| Element | First ionization energy (eV) |
|---|---|
| cesium (Cs) | 3.89 |
| krypton (Kr) | 14.00 |